compound, space group, case, method, remark, result, experiment
SnCa5Te6, C2/m, -, r2SCAN+rVV10, -, average phonon frequency of the Ca atoms 157 cm-1; average phonon frequency of the Sn atoms 78 cm-1; average phonon frequency of the Te atoms 91 cm-1, -
Ru3Sc3AsP2, P-62m, -, DFT (r2SCAN), -, EFG tensor eigenvalue Vzz for Sc -1.53 ×10²¹ V/m²; (Vxx − Vyy)/Vzz at the Sc site 0.92; absolute value of eQV_zz/h at the scandium nucleus 8.12 MHz; highest nuclear quadrupole resonance frequency of scandium 1.58 MHz; EFG tensor eigenvalue Vzz for Ru -2.57 ×10²¹ V/m²; (Vxx − Vyy)/Vzz at the Ru site 0.11, -
TiCeNa2Cl8, P2/m, -, hybrid DFT (HSE06), -, largest sphere-integrated Ce moment magnitude 0.98 μ_B; largest sphere-integrated Ti moment magnitude 0.82 μ_B, -
TaNbS2, P-31m, -, DFT-PBEsol, -, compression modulus 209 GPa, -
WCaSr2N4, Pmn21, -, DFT (r2SCAN), -, energy above the ground-state hull 55 meV/atom; cohesive energy (E_coh) 5.26 eV/atom; volumetric mass density 5.10 g cm⁻³; ΔHf (incl. SOC) -1.157 eV/atom, -
Al2Ba2CsF11, I4/mmm, -, DFT (r2SCAN), -, formation energy -3.96 eV/atom, -
WS2, -, "atomically thin sheet, biaxially strained in plane by +1%", GFN1-xTB (tight binding), -, lowest zone-center optical phonon frequency (negative if imaginary) 304.6 cm-1, -
Mg4PoSe3, P-3m1, -, DFT (r2SCAN), -, compression modulus 58 GPa, -
NbFePbBaO6, Aem2, -, r2SCAN+U, -, magnetic moment 0.00 Bohr magnetons per atom, -
Rb2VCl5F, I4mm, -, hybrid DFT (HSE06), -, largest sphere-integrated V moment magnitude 0.76 μ_B, -
ThAg2BaI8, P-1, -, r2SCAN+rVV10, -, EFG tensor eigenvalue Vzz for Th 12.6 ×10²¹ V/m²; (Vxx − Vyy)/Vzz at the Th site 0.68; absolute value of eQV_zz/h at the thorium nucleus 946 MHz; highest nuclear quadrupole resonance frequency of thorium 264 MHz, -
Zn6Ta4AsPO21, P1, -, "a learned potential, on a structure that the potential relaxed and DFT didn't", -, "MLIP-relaxed volume (no DFT relaxation) 12.49 Å³/atom; E_f (MLIP energy and geometry, not DFT-relaxed) -2.363 eV/atom; machine-learned force field energy above the hull of competing phases (MLFF-optimised geometry, not optimised by DFT) 82 meV/atom", -
ordered Zn0.5Hg0.5AsP, R3m, 2:2 superlattice, MACE-MPA-0 (machine-learned potential), doubtful: it relaxed to a cell whose proportions differ from the given one's by over 8%, formation energy 0.12 eV/atom, -
Ag2BaSiF8, P2/m, -, r2SCAN shifted to the HSE06 gap, -, "refractive index (589 nm, 24° from c) 1.53; refractive index along the b axis at 589 nm 1.54; index of refraction at 33° to the a-axis for a wavelength of 589 nm 1.55", -
Co2Gd3Ge4, C2/m, -, DFT (r2SCAN), -, formation energy -0.69 eV/atom, -
Ba2Sb2O7, Imma, -, DFT-PBEsol, -, lowest zone-center optical phonon frequency (negative if imaginary) 40.65 cm-1, -
S2I, C2/m, -, HSE06+D3(BJ), -, calculated bandgap 1.55 eV, -
Ta2Se3 (10-1)/InGaP2 (100) [zincblende (110)] junction, -, -, r2SCAN+rVV10, -, shortest nearest-neighbor distance across the interface 3.05 Å; interface dipole 0.0247 eV, -
ScSiTe3, P-31m, "vacancy on the Te sublattice (V_Te), growth conditions most conducive to defect formation", r2SCAN+rVV10 with HSE06 band edges, -, defect formation enthalpy with the Fermi energy at midgap 2.18 eV, -
FeB-type ZrSi, -, -, r2SCAN+D4, -, V/N 17.6 Å³/atom, volume = 17.41 Å³/atom (diffraction)
TiVBi, I4/mmm, -, r2SCAN+rVV10, -, average partial charge on titanium by Bader partitioning 0.78 e; average partial charge on vanadium by Bader partitioning -0.17 e; average partial charge on bismuth by Bader partitioning -0.61 e, -
C3H9ISn, P21/m, -, DFT (r2SCAN), -, calculated lowest direct band-gap energy E_dir 4.444 eV, -
AlMn4Ti5, P4/mmm, -, DFT (r2SCAN), -, average interband ε₂ between 800 and 2500 nm 32, -
non-crystalline Ga19Se81, -, -, r2SCAN+rVV10, a learned potential made the glass, isochoric specific heat capacity from harmonic phonons at 100 K 0.227 J/g·K; isochoric specific heat capacity from harmonic phonons at 150 K 0.269 J/g·K; isochoric specific heat capacity from harmonic phonons at 200 K 0.290 J/g·K; isochoric specific heat capacity from harmonic phonons at 250 K 0.301 J/g·K; isochoric specific heat capacity from harmonic phonons at room temperature 0.307 J/g·K; isochoric specific heat capacity from harmonic phonons at 400 K 0.314 J/g·K, -
SnPt2S4Se2, P3m1, -3% uniaxial strain along [1-100], r2SCAN+D3(BJ), -, calculated bandgap 0.59 eV, -
Ga3La2Ba, P4/mmm, -, DFT-PBEsol, -, formation energy -0.47 eV/atom, -
Ba3Se2S, P-3m1, electron transport, HSE06 + spin-orbit coupling, -, highest power factor normalised by the relaxation time at room temperature 10 ×10¹⁰ W/(m K² s); highest power factor normalised by the relaxation time at 600 K 29 ×10¹⁰ W/(m K² s); highest power factor normalised by the relaxation time at 900 K 52 ×10¹⁰ W/(m K² s), -
GaPdIrTi, I-4m2, -, DFT (r2SCAN), -, average interband ε₂ between 800 and 2500 nm 33, -
Cs2Te3, Cmc21, -, r2SCAN+rVV10, -, V/N 44.6 Å³/atom, -
ordered Ta0.5Nb2.5Co, I4/mmm, -, DFT-PBEsol, -, DOS within ~0.2 eV of EF 1.111 states/eV per atom; modulus of rigidity (Hill average) 44.98 GPa; E_Hill 125.7 GPa; C11 278.7 GPa; C12 196.9 GPa; C13 148.1 GPa, -
Ti5WC5, C2/m, -, DFT (r2SCAN), -, shear modulus 173 GPa; E-modulus 420 GPa; Poisson's ratio (μ) 0.22; volumetric mass density 6.63 g cm⁻³; K 249 GPa; universal anisotropy factor AU 0.09, -
FeLuB4, Pbam, -, DFT (r2SCAN), -, ρ × λ (worst axis) 47.9 ×10⁻¹⁶ Ω m², -